Calculated properties

According to r²SCAN+U+rVV10, Mn3W2Br12 (C2/m) (remark: the magnetic order is undecided) has a μ_0M_s of 0.35 T. According to DFT-r2SCAN, the (211) surface plane of GeSi$_{31}$ (I$\bar{4}$3m, cubic) has a surface energy per unit area of 1.59 J/m². As measured, Mg2Ge (Fm-3m) has a band gap of 0.54 eV (polycrystal). At the DFT (LDA) level, antifluorite Mg2Ge (Fm-3m) (remark: doubtful: the gap is so narrow that the bands may be crossed or inverted) shows a calculated band-gap energy of 0.09 eV. According to PET-OMat-S+D3(BJ) (machine-learned potential), Mg$_{2}$PI (R$\bar{3}$m, rhombohedral) has an enthalpy of formation of -0.90 eV per atom. At the VASP (PBEsol with hybrid band edges) level, SnS:Na ([Na] = 10^18.6 cm⁻³, growth temperature 350 °C, anion share 1) (remark: an upper limit) shows a log10 of the compensating charge density in e/cm³ of 12. In experiments on InP (F-43m), the volume is 25.41 Å³/atom (diffraction). At the DFT-PBEsol level, zincblende InP shows an average volume per atom of 25.3 Å³/atom. At the DFT-r2SCAN level, ordered Cs$_{0.5}$Na$_{0.5}$NiH$_{3}$ (P6$_{3}$/mmc, hexagonal) shows a calculated band-gap energy of 0.00 eV. At the DFT (LDA) level, ordered Sn$_{0.75}$Si$_{0.25}$C (P$\bar{4}$3m, cubic) (ε$_{biax}$ = -1.6% in the (001) plane) shows a hole eff. mass (directional harmonic avg.) of 0.489 m₀, a strain energy per atom of 6.218 meV/atom and an average in-plane stress (tensile positive) of -4.543 GPa. According to RPBE, InBPSb (P3m1, trigonal) has a hole eff. mass (directional harmonic avg.) of 0.115 m₀. At the DFT-r2SCAN level, PbLa$_{2}$ReO$_{6}$ (C2, monoclinic) (spin polarization neglected) shows a ρ$_{calc}$ of 7.52 g/cm3 and an energy of cohesion of 6.10 eV per atom. According to DFT-HSE06, InAlW2O8 (P-3m1) has a calculated smallest direct gap of 4.96 eV. According to DFT-r2SCAN, CsTaWO$_{6}$ (R3m, rhombohedral) (remark: without LO-TO splitting) has a highest optical phonon frequency at Γ of 928 cm^-1. At the DFT-HSE06 level, La(CN$_{2}$)F (Cmcm, orthorhombic) shows a static k value of 15.0. At the HSE06@PBE level, Zr$_{3}$Si$_{3}$N$_{8}$ (R$\bar{3}$m, rhombohedral) (in the Zr$_{3}$Ge$_{3}$N$_{8}$ lattice) shows a calculated minimum vertical band gap of 2.842 eV. At the DFT-r2SCAN level, La$_{2}$PtGe$_{6}$ (Cmmm, orthorhombic) shows a magnetization M of 0.00 μ_B/atom. According to DFT-PBE, Cr$_{3}$Fe$_{5}$Ge$_{3}$ (P3m1, trigonal) has a ρ$_{calc}$ of 8.09 g/cm3, an energy relative to competing phases of 83 meV/atom, an energy of cohesion of 4.40 eV per atom and a DOS(E$_{F}$) of 0.85 per eV per atom. According to PET-OMat-S+D3(BJ) (machine-learned potential), Ca2PI (R-3m) (-0.8% biaxial strain in the (11-20) plane) has a strain energy per atom of 0.903 meV/atom and an average in-plane stress (tensile positive) of -0.639 GPa. At the DFT-r2SCAN level, Zr3Al (Pm-3m) (at 2 GPa) shows a λ of 0.438 and an electron MFP at 300 K of 4.523 nm. At the DFT-PBE level, YFe$_{2}$Ni$_{2}$ (I4/mmm, tetragonal) shows a ρ$_{calc}$ of 6.91 g/cm3, an energy relative to competing phases of 157 meV/atom, an energy of cohesion of 4.81 eV per atom and a DOS(E$_{F}$) of 1.18 per eV per atom. According to DFT-r2SCAN, Y2C (R-3m) (at 6 GPa) has a ρλ figure of merit for basal-plane transport of 16.36 10⁻¹⁶ Ω m² and a c-axis resistivity–mean free path product of 33.66 10⁻¹⁶ Ω m². At the DFT-r2SCAN level, KNaCaSn (P4/nmm, tetragonal) shows an enthalpy of formation of -0.40 eV per atom. At the DFT-PBEsol level, ordered Zr$_{0.125}$Ti$_{0.875}$Si (Amm2, orthorhombic) (-2.4% equibiaxial strain in (100), other strain components zero) shows a D(E) averaged from about 0.4 eV below to about 0.4 eV above E$_{F}$ of 0.567 states/eV per atom and an average in-plane stress (tensile positive) of -7.978 GPa. At the DFT-HSE06 level, Hg$_{2}$P$_{3}$Cl (C2/c, monoclinic) shows a calculated smallest direct gap of 2.30 eV. According to DFT (LDA), Ti$_{2}$CAs (R$\bar{3}$m, rhombohedral) has a D(E) averaged from about 0.2 eV below to about 0.2 eV above E$_{F}$ of 0.767 states/eV per atom and a mean carrier speed at the Fermi energy of 3.011 10⁵ m/s. According to DFT-HSE06, RaMg2Bi2 (P-3m1) has a calculated band-gap energy of 0.85 eV. According to DFT-PBEsol, beta-cristobalite SiO$_{2}$ (I$\bar{4}$2d, tetragonal) (ε$_{biax}$ = +2% in the (001) plane) has a hole eff. mass (directional harmonic avg.) of 2.544 m₀, a strain energy per atom of 1.027 meV/atom and an average in-plane stress (tensile positive) of 0.753 GPa. According to DFT-PBEsol, ordered Hf$_{0.5}$Zr$_{0.5}$GeO$_{4}$ (I$\bar{4}$m2, tetragonal) has a static k value of 14.2. According to HSE06+D3(BJ)-ATM, ScZnAlO$_{4}$ (R3m, rhombohedral) (ε$_{biax}$ = -1% in the (0001) plane) has a calculated minimum vertical band gap of 5.101 eV. According to r²SCAN+rVV10, TlAuI$_{4}$ (C2/c, monoclinic) has a ρ$_{calc}$ of 6.60 g/cm3, an energy relative to competing phases of 18 meV/atom and an energy of cohesion of 2.27 eV per atom. At the r²SCAN+D3(BJ) level, cubic BSb shows an average volume per atom of 17.7 Å³/atom. At the r²SCAN+D4 level, C$_{3}$O$_{3}$N$_{3}$Br$_{3}$ (Fmm2, orthorhombic) shows a ρ$_{calc}$ of 2.88 g/cm3 and an energy relative to competing phases of 295 meV/atom. At the HSE06@PBE level, ordered Sn$_{1.5}$Ge$_{0.5}$SiN$_{4}$ (Imm2, orthorhombic) (under +1.12% shear between [001] and [010]) shows a calculated band-gap energy of 2.04 eV.